Calculated properties

With r2SCAN meta-GGA, we obtain for Cu3Au-type InNi$_3$ a bulk modulus of 173 GPa.
Calculations on amorphous Ge37Si8Se55 with r2SCAN+D3 (remark: a learned potential made the glass) yield a calculated gap without tail states of 1.670 eV.
With r2SCAN+rVV10, we obtain for Tl4TeIF (P21/m) a volume of 32 Å³ per atom.
With r2SCAN+rVV10, we obtain for trigonal YSiTe$_3$ (P-31m) a calculated band gap of 1.1 eV.
Calculations on tetragonal S$_2$O$_5$F$_2$ (P-42$_1$c) with r2SCAN+rVV10 shifted to the HSE06 gap yield a refractive index at long wavelengths of 1.52, an electronic permittivity of 2.32, a refractive index at 589 nm of 1.53, a birefringence at long wavelengths of 0.043, a birefringence at 589 nm of 0.044 and a Abbe number of 80.
With HSE06 with spin–orbit coupling, we obtain for n-type conduction in rhombohedral Ti$_3$La$_4$O$_{12}$ (R-3) a Seebeck coefficient at 900 K (doping 1e+18 per cm³) of -845 μV/K, a Seebeck coefficient at 900 K (doping 1e+19 per cm³) of -647 μV/K, a Seebeck coefficient at 900 K (doping 1e+20 per cm³) of -448 μV/K and a Seebeck coefficient at 900 K (doping 1e+21 per cm³) of -249 μV/K.
With r2SCAN, of the electrons alone, at long wavelengths, we obtain for Li2ZnSnS4 (Pmn21) a birefringence of 0.125 and a refractive index of 2.151.
Calculations on La2O2Te (P63/mmc) (at 300 K) with r2SCAN meta-GGA yield a frequency below which heat is carried (50%) of 60 cm-1 and a frequency below which heat is carried (90%) of 108 cm-1.
With r2SCAN meta-GGA, we obtain for YPt9Sn2 (P4/mmm) an electrons per atom (filled shells, Y 4d) of 2.2, a band centre from the Fermi level (filled shells, Y 4d) of -3.46 eV, an electrons per atom (filled shells, Pt 5d) of 9.0, a band centre from the Fermi level (filled shells, Pt 5d) of -3.27 eV, an electrons per atom (filled shells, Sn 5s) of 1.4 and a band centre from the Fermi level (filled shells, Sn 5s) of -8.13 eV.
With r2SCAN meta-GGA, we obtain for tetragonal AlMg$_4$La$_5$ (P4/mmm) a bulk modulus of 36 GPa.
With r2SCAN+rVV10, we obtain for wurtzite CdS a bulk modulus of 63 GPa. As measured, it has a bulk modulus of 60.7 GPa.
Calculations on neutral V$_\text{F}$ (next to 1 Al and 1 Co) in trigonal Al$_2$CoF$_9$ (P-3m1) (supercell size: 36 atoms) with HSE06 hybrid DFT yield a density of states within about 0.4 eV of the Fermi level of 0.121 states/eV per atom, a spin polarisation near the Fermi level of -100 %, a net spin moment of the cell of 11 μB and a largest spin moment on one atom of 3.344 μB.